HSE06 run on γ-Zr(H₂PO₄)(PO₄)·2H₂O finished: clamped-ion dielectric permittivity ε(∞) = 2.42, index of refraction = 1.56, Δn = 0.053, below-bandgap Fresnel reflectance = 0.047, electronic polarizability = 16.4 Å³ per formula unit
r2SCAN run on Ba1 Nd2 O4 (Pnma, orthorhombic) finished: clamped-ion dielectric permittivity ε(∞) = 4.21, ionic dielectric constant ε_ion = 18.9, index of refraction = 2.05, Δn = 0.045, below-bandgap Fresnel reflectance = 0.119, electronic polarizability = 14.9 Å³ per formula unit
HSE06 run on (C4H10N2)(C6H6O2) (P-1) finished: clamped-ion dielectric permittivity ε(∞) = 2.69, index of refraction = 1.64, Δn = 0.219, below-bandgap Fresnel reflectance = 0.059, electronic polarizability = 20.3 Å³ per formula unit
r2SCAN+U and HSE06 run on CaFeGe2O6 (C2/c) finished: clamped-ion dielectric permittivity ε(∞) = 3.37, ionic dielectric constant ε_ion = 7.13, index of refraction = 1.84, Δn = 0.047, below-bandgap Fresnel reflectance = 0.087, electronic polarizability = 12.8 Å³ per formula unit
HSE06 run on Ba1 Co1 O2 (P3₁21, trigonal) finished: clamped-ion dielectric permittivity ε(∞) = 3.93, index of refraction = 1.98, Δn = 0.028, below-bandgap Fresnel reflectance = 0.108, electronic polarizability = 7.94 Å³ per formula unit
HSE06 run on Bi2 O10 Te2 W1 (C2/c, monoclinic) finished: clamped-ion dielectric permittivity ε(∞) = 5.02, index of refraction = 2.24, Δn = 0.091, below-bandgap Fresnel reflectance = 0.147, electronic polarizability = 29.1 Å³ per formula unit
HSE06 run on C₆H₂₆As₂Mn₃N₈S₆ (P1̄, triclinic) finished: clamped-ion dielectric permittivity ε(∞) = 3.57, index of refraction = 1.89, Δn = 0.131, below-bandgap Fresnel reflectance = 0.095, electronic polarizability = 59.3 Å³ per formula unit
HSE06 run on K2 Pd1 Se2 (Immm, orthorhombic) finished: clamped-ion dielectric permittivity ε(∞) = 5.66, index of refraction = 2.38, Δn = 1.045, below-bandgap Fresnel reflectance = 0.167, electronic polarizability = 19.2 Å³ per formula unit
HSE06 run on tetragonal garnet CaGeO₃ finished: clamped-ion dielectric permittivity ε(∞) = 3.27, index of refraction = 1.81, Δn = 0.001, below-bandgap Fresnel reflectance = 0.083, electronic polarizability = 6.23 Å³ per formula unit
r2SCAN and HSE06 run on beta-Na₂CuP₂O₇ finished: clamped-ion dielectric permittivity ε(∞) = 2.44, ionic dielectric constant ε_ion = 2.47, index of refraction = 1.56, Δn = 0.015, below-bandgap Fresnel reflectance = 0.048, electronic polarizability = 11.8 Å³ per formula unit
r2SCAN and r2SCAN+rVV10 run on Ag1 Ba1 P1 (P6₃/mmc, hexagonal) finished: clamped-ion dielectric permittivity ε(∞) = 10.8, ionic dielectric constant ε_ion = 10.2, index of refraction = 3.28, Δn = 0.699, below-bandgap Fresnel reflectance = 0.284, electronic polarizability = 14.1 Å³ per formula unit
r2SCAN and r2SCAN+rVV10 run on Pb1 Sn1 Te2 (R3̄m, rhombohedral) finished: clamped-ion dielectric permittivity ε(∞) = 33.4, index of refraction = 5.78, Δn = 0.011, below-bandgap Fresnel reflectance = 0.497, electronic polarizability = 28.8 Å³ per formula unit, highest infrared-active longitudinal optical mode frequency = 126 1/cm [experiment: Pb0.50Sn0.50Te (alloy, NaCl type, Fm-3m): electronic permittivity = 35.3 (4.5e+20 carriers per cm³, 77 K, p-type, Drude fit, infrared reflectivity)]
HSE06 run on Ba2CaB6O12 (R-3) finished: clamped-ion dielectric permittivity ε(∞) = 2.66, index of refraction = 1.63, Δn = 0.121, below-bandgap Fresnel reflectance = 0.058, electronic polarizability = 22.3 Å³ per formula unit
HSE06, on the structure from r2SCAN+U run on TlFeMo2O8 (Pnma) finished: clamped-ion dielectric permittivity ε(∞) = 3.93
r2SCAN run on Ga1 Mg1 Rh1 Ti1 (F4̄3m, cubic) finished: clamped-ion dielectric permittivity ε(∞) = 21.5, ionic dielectric constant ε_ion = 16.5, index of refraction = 4.64, Δn = 0.000, below-bandgap Fresnel reflectance = 0.417, electronic polarizability = 12.4 Å³ per formula unit
HSE06 run on ZrTeO5 (C2/c) finished: clamped-ion dielectric permittivity ε(∞) = 4.02, index of refraction = 2.01, Δn = 0.151, below-bandgap Fresnel reflectance = 0.112, electronic polarizability = 10.6 Å³ per formula unit
HSE06 run on NiSiO3 (C2/c) finished: clamped-ion dielectric permittivity ε(∞) = 3.12, index of refraction = 1.77, Δn = 0.046, below-bandgap Fresnel reflectance = 0.077, electronic polarizability = 5.31 Å³ per formula unit
r2SCAN and r2SCAN+rVV10 run on Se4 Sn1 Zr1 (Imm2, orthorhombic) finished: clamped-ion dielectric permittivity ε(∞) = 9.74, ionic dielectric constant ε_ion = 9.15, index of refraction = 3.12, Δn = 0.683, below-bandgap Fresnel reflectance = 0.265, electronic polarizability = 28.3 Å³ per formula unit
HSE06, on the structure from r2SCAN run on tetragonal perovskite PbVO₃ finished: clamped-ion dielectric permittivity ε(∞) = 5.13
r2SCAN and r2SCAN+rVV10 run on Hf1 P2 Se6 (R3, rhombohedral) finished: clamped-ion dielectric permittivity ε(∞) = 7.21, ionic dielectric constant ε_ion = 2.65, index of refraction = 2.69, Δn = 0.573, below-bandgap Fresnel reflectance = 0.209, electronic polarizability = 38.9 Å³ per formula unit
r2SCAN+U and PBEsol+U run on Br5 K2 U1 (Pnma, orthorhombic) finished: clamped-ion dielectric permittivity ε(∞) = 3.49, ionic dielectric constant ε_ion = 4.15, index of refraction = 1.87, Δn = 0.051, below-bandgap Fresnel reflectance = 0.092, electronic polarizability = 28.5 Å³ per formula unit
HSE06 run on hexagonal LaBr₃ (P6₃/m, hexagonal) finished: clamped-ion dielectric permittivity ε(∞) = 4.06, index of refraction = 2.01, Δn = 0.080, below-bandgap Fresnel reflectance = 0.113, electronic polarizability = 14.9 Å³ per formula unit [experiment: LaBr3 (P63/m): refractive index = 2.05 (Ce-doped)]
HSE06 run on double perovskite Ca₂GaTaO₆ finished: clamped-ion dielectric permittivity ε(∞) = 3.97, index of refraction = 1.99, Δn = 0.014, below-bandgap Fresnel reflectance = 0.110, electronic polarizability = 13.6 Å³ per formula unit
HSE06 run on Cs3Lu2Cl9 (R-3c) finished: clamped-ion dielectric permittivity ε(∞) = 2.77, index of refraction = 1.66, Δn = 0.000, below-bandgap Fresnel reflectance = 0.062, electronic polarizability = 37.7 Å³ per formula unit
HSE06 run on Ag2Mn3V3O12 (C2/c) finished: clamped-ion dielectric permittivity ε(∞) = 5.05, index of refraction = 2.25, Δn = 0.146, below-bandgap Fresnel reflectance = 0.148, electronic polarizability = 33.9 Å³ per formula unit
HSE06 run on Ba4 Bi2 O9 (P1̄, triclinic) finished: clamped-ion dielectric permittivity ε(∞) = 4.29, index of refraction = 2.07, Δn = 0.043, below-bandgap Fresnel reflectance = 0.122, electronic polarizability = 32.8 Å³ per formula unit
HSE06 run on LaBO3 (Pnma) finished: clamped-ion dielectric permittivity ε(∞) = 3.40, index of refraction = 1.84, Δn = 0.095, below-bandgap Fresnel reflectance = 0.088, electronic polarizability = 6.58 Å³ per formula unit [experiment: refractive index = 1.8 (powder, at 589 nm, least principal value, grain immersion in white light)]
HSE06 run on RuAsO4 (I41md) finished: clamped-ion dielectric permittivity ε(∞) = 7.29, index of refraction = 2.70, Δn = 0.242, below-bandgap Fresnel reflectance = 0.211, electronic polarizability = 9.80 Å³ per formula unit
HSE06 run on Cu1 O1 S1 Y1 (P4/nmm, tetragonal) finished: clamped-ion dielectric permittivity ε(∞) = 5.92, index of refraction = 2.43, Δn = 0.180, below-bandgap Fresnel reflectance = 0.174, electronic polarizability = 8.98 Å³ per formula unit
PBEsol+U, on the structure from r2SCAN run on K1 S3 U1 (Pnma, orthorhombic) finished: clamped-ion dielectric permittivity ε(∞) = 8.77
HSE06 run on K3NbO(HF2)F5 (C2/c) finished: clamped-ion dielectric permittivity ε(∞) = 2.01, index of refraction = 1.42, Δn = 0.048, below-bandgap Fresnel reflectance = 0.030, electronic polarizability = 12.5 Å³ per formula unit
HSE06 run on 1T-HfSe₂ (P3̄m1, trigonal) finished: clamped-ion dielectric permittivity ε(∞) = 8.67, index of refraction = 2.95, Δn = 0.837, below-bandgap Fresnel reflectance = 0.243, electronic polarizability = 13.0 Å³ per formula unit [experiment: electronic permittivity = 7.25 (in the basal plane, FTIR micro-reflectance), refractive index = 2.84]